DFT results

Task: estimate the DFT-PBEsol result for Mg2SnSiN4 in I-42m.
Answer: lowest zone-center optical phonon frequency (negative if imaginary) 201.1 cm^-1, relative permittivity ε_r (electronic contribution, averaged over directions) 5.382, lattice thermal conductivity (κ_xx + κ_yy + κ_zz)/3 at 300 K 45.37 W/(m K), phonon thermal conductivity perpendicular to the c-axis at 300 K 48.67 W/(m K), lattice contribution to the c-axis thermal conductivity at 300 K 38.75 W/(m K) and mean κ_lat of the monoisotopic crystal at T = 300 K 50.40 W/(m K)

Q: What does DFT-r2SCAN give for VSi in P2_13, No. 198?
A: The electric field gradient (EFG) V_zz at vanadium nuclei is -0.31 ×10²¹ V/m², the η of the EFG at V is 0.00, the absolute value of the nuclear quadrupole coupling constant of vanadium is 0.395 MHz, the highest zero-field quadrupole resonance frequency of the V nuclei is 0.085 MHz, the electric field gradient (EFG) V_zz at silicon nuclei is -3.51 ×10²¹ V/m² and the η of the EFG at Si is 0.00.

Q: What does r2SCAN+rVV10 give for Ge4As2Te7 (0001) covered by PdSi (011)?
A: The shortest interfacial contact distance is 2.59 angstrom and the interfacial dipole energy is 0.469 eV.

Q: What does HSE06 + SOC give for LaP5 (lanthanum pentaphosphide) in P2_1/m, No. 11?
A: The intrinsic thermopower along the most conductive direction at 300 K is -77 μV/K, the intrinsic thermopower along the most conductive direction at 600 K is -106 μV/K, the intrinsic thermopower along the most conductive direction at 900 K is -97 μV/K, the intrinsic thermopower along the second most conductive direction at 300 K is 478 μV/K, the intrinsic thermopower along the second most conductive direction at 600 K is 203 μV/K and the intrinsic thermopower along the second most conductive direction at 900 K is 112 μV/K.

Task: estimate the r2SCAN+DMFT at 600 K, paramagnetic result for MnV5N3 in Cm (double counting: following, bands: r2scan, kelvin: 600).
Answer: calculated paramagnetic-phase band gap from dynamical mean-field theory 0.0 eV, DMFT persistent local moment 1.22 μB and instantaneous local moment from dynamical mean-field theory 2.32 μB

Task: estimate the DFT-PBEsol result for MoRuAl in I4mm, No. 107.
Answer: room-temperature resistivity 14.9 micro-ohm cm

Task: estimate the DFT-r2SCAN result for La3CmO7 in Cmcm, No. 63.
Answer: avg. Bader vol. (La) 18.8 Å³, mean atomic basin volume of curium from Bader analysis 15.2 Å³ and avg. Bader vol. (O) 15.1 Å³

Q: What does r2SCAN+U give for cryolite-type sodium hexafluorovanadate(III)?
A: The atomic volume is 12.3 Å³/atom.
Experimentally, it has a volume of 12.56 Å³/atom (diffraction).

Q: What does r2SCAN+rVV10 give for BaIrBi2 in Cmcm, No. 63?
A: The plasma energy ħω_p is 2.99 eV, the RMS Fermi velocity is 4.64 ×10⁵ m/s, the resistivity–mean free path product (ρλ) is 29.5 ×10⁻¹⁶ Ω m², the plasma frequency along the direction where it is lowest is 1.81 eV, the highest plasma frequency ω_p in any direction is 3.89 eV and the best-axis ρλ is 19.5 ×10⁻¹⁶ Ω m².

Task: estimate the r2SCAN+rVV10 result for ordered Mg0.5Hg0.5SnP2 in I-4, No. 82 (at 300 K).
Answer: intragranular κ_lat along the a axis (grain size 100 nm) 2.4 W/(m K), phonon thermal conductivity in the b direction inside one 100 nm grain 2.4 W/(m K) and κ_L along c in a single 100 nm grain 1.6 W/(m K)

Task: estimate the DFT-r2SCAN result for CuAu8Zn2 in C2/m, No. 12.
Answer: electric field gradient (EFG) V_zz at copper nuclei -0.82 ×10²¹ V/m², η of the EFG at Cu 0.35, absolute value of the nuclear quadrupole coupling constant of copper 4.38 MHz, highest zero-field quadrupole resonance frequency of the Cu nuclei 2.24 MHz, electric field gradient (EFG) V_zz at zinc nuclei -1.90 ×10²¹ V/m² and η of the EFG at Zn 0.54

Task: estimate the DFT-r2SCAN result for TiNiZn2 in F-43m.
Answer: bare Drude plasma energy 2.91 eV, energy of the lowest plasmon mode 14.81 eV, onset of interband transitions 0.60 eV, percentage of solar radiation absorbed by an opaque slab 45 %, visible light transmission (VLT) through a 10 nm film 27 % and average interband ε₂ between 800 and 2500 nm 35

Task: estimate the DFT-r2SCAN result for V2CrIr2CuAl2 in P-4m2, No. 115.
Answer: D(E_F) 0.39 per eV per atom

Task: estimate the DFT-r2SCAN result for YFe4Si2 in Pnnm, No. 58.
Answer: magnetisation μ_0M 1.07 T and Fermi-level spin polarization 24 %

Q: What does DFT-HSE06 give for CaBiO3 in P2_1/c, No. 14?
A: The optical permittivity ε_opt is 5.63, the real part of the refractive index is 2.37, the birefringence Δn is 0.107, the below-bandgap Fresnel reflectance is 0.166 and the electronic contribution to the polarizability is 10.4 Å³ per formula unit.

Q: What does r2SCAN+rVV10 shifted to the HSE06 gap give for BaSr2MgSe4 in Cmcm, No. 63?
A: The index of refraction for a-polarized light (589 nm) is 2.30, the n_b(589 nm) is 2.30 and the index of refraction along c at a wavelength of 589 nm is 2.29.